DFT results

trigonal TlPbLaBr$_6$ (P-31c) by HSE06 → theoretical minimum direct band gap 4.36 eV, theoretical electronic band gap E$_g$ with SOC included 3.51 eV, theoretical SOC-corrected minimum direct gap 3.51 eV
PrAl3Br12 (P3121) by HSE06 (remark: 4f levels left out) → theoretical minimum direct band gap 4.61 eV
Zn2InNS2 (Imm2) by HSE06 → theoretical minimum direct band gap 2.00 eV, theoretical electronic band gap E$_g$ with SOC included 1.99 eV
monoclinic K$_3$Co(CN)$_6$ (P2$_1$/c) by HSE06 → theoretical minimum direct band gap 6.87 eV, theoretical electronic band gap E$_g$ with SOC included 6.84 eV
RbLa2Ti2TaO10 (P4mm) by HSE06 → theoretical minimum direct band gap 3.80 eV, theoretical electronic band gap E$_g$ with SOC included 3.72 eV, theoretical SOC-corrected minimum direct gap 3.76 eV
Cu3AsS4 (P-43m) by HSE06 → theoretical minimum direct band gap 1.18 eV, theoretical electronic band gap E$_g$ with SOC included 1.14 eV [observed: Cu3AsS4 (Pmn21): smallest direct gap = 1.44 eV (optical and photocurrent spectra); Cu3AsS4 (phase not stated): band gap = 1.24 eV (298 K)]
triclinic C$_7$H$_7$CeN$_2$O$_8$ (P-1) by HSE06 → theoretical minimum direct band gap 2.26 eV
trigonal Sr$_4$Ta$_2$O$_9$ (P-3c1) by HSE06 → theoretical minimum direct band gap 5.82 eV
orthorhombic Pb$_4$V$_2$O$_4$(Se$_2$O$_5$)(SeO$_3$)$_4$ (Fdd2), on the r2SCAN structure by HLE17 → theoretical minimum direct band gap 2.40 eV
tetragonal BaEuCu$_2$Se$_2$F$_2$ (P4mm) by HSE06 → theoretical minimum direct band gap 2.23 eV
monoclinic SrBe$_6$ON$_4$ (C2/c) by r²SCAN → theoretical minimum direct band gap 3.92 eV
Ba4PuN5 (I4) by HSE06 → theoretical minimum direct band gap 1.75 eV
orthorhombic RbSr$_2$SbO$_5$ (Immm) by HSE06 → theoretical minimum direct band gap 4.33 eV, theoretical electronic band gap E$_g$ with SOC included 4.25 eV, theoretical SOC-corrected minimum direct gap 4.33 eV
tetragonal Y$_2$GeO (I-42d) by HSE06 → theoretical minimum direct band gap 0.79 eV
monoclinic La$_2$MgPdO$_6$ (P2$_1$/c) by HSE06 → theoretical minimum direct band gap 3.42 eV, theoretical electronic band gap E$_g$ with SOC included 3.38 eV
rhombohedral Rb$_2$CrU$_3$O$_{12}$ (R-3m) by HSE06 → theoretical minimum direct band gap 2.17 eV, theoretical electronic band gap E$_g$ with SOC included 1.99 eV
monoclinic K$_2$Cd$_2$O$_3$ (P2$_1$/c) by HSE06 → theoretical minimum direct band gap 1.93 eV, theoretical electronic band gap E$_g$ with SOC included 1.93 eV
trigonal TlPbVCl$_6$ (P312) by HSE06 → theoretical minimum direct band gap 2.45 eV, theoretical electronic band gap E$_g$ with SOC included 2.41 eV
tetragonal SrCaTe$_2$ (P4/mmm) by HSE06 → theoretical minimum direct band gap 2.37 eV, theoretical electronic band gap E$_g$ with SOC included 2.06 eV, theoretical SOC-corrected minimum direct gap 2.06 eV
KCdSbCl6 (P312) by HSE06 → theoretical minimum direct band gap 4.27 eV, theoretical electronic band gap E$_g$ with SOC included 3.97 eV, theoretical SOC-corrected minimum direct gap 3.97 eV
orthorhombic bismuth metasilicate (Bi$_2$SiO$_5$) (Cmc2$_1$) by HSE06 → theoretical minimum direct band gap 4.04 eV, theoretical electronic band gap E$_g$ with SOC included 3.68 eV
trigonal RbLiOsCl$_6$ (P312) by r2SCAN+rVV10 → theoretical minimum direct band gap 0.40 eV, theoretical electronic band gap E$_g$ with SOC included 0.26 eV
orthorhombic YAlN$_2$ (Pna2$_1$) by HSE06 → theoretical minimum direct band gap 3.61 eV, mass density 4.38 g/cm^3, energy above the convex hull of competing phases 181 meV per atom
monoclinic NaSrMnBr$_5$ (C2/c) by HSE06 → theoretical minimum direct band gap 4.91 eV
AgPdTi2F11 (C2/m) by HSE06 → theoretical minimum direct band gap 2.89 eV
orthorhombic SnBiPS (Pmn2$_1$) by HSE06 → theoretical minimum direct band gap 0.89 eV
rhombohedral K$_3$B$_6$O$_{10}$Br (R3m), on the r2SCAN structure by HSE06 with spin-orbit coupling → theoretical minimum direct band gap 6.52 eV
tetragonal AlMoO(PO$_4$)$_2$ (P4/ncc) by HSE06 → theoretical minimum direct band gap 3.49 eV
KAuF4 (I4/mcm) by HSE06 → theoretical minimum direct band gap 4.61 eV
monoclinic Ca$_5$(BO$_3$)$_3$F (Cm), on the r2SCAN structure by G₀W₀@HSE06 → theoretical minimum direct band gap 7.79 eV
orthorhombic Na$_2$MgSe$_2$ (Ibam) by HSE06 → theoretical minimum direct band gap 3.15 eV, theoretical electronic band gap E$_g$ with SOC included 3.09 eV
cubic Ge$_3$P$_4$ (P-43m) by HSE06 → theoretical minimum direct band gap 0.81 eV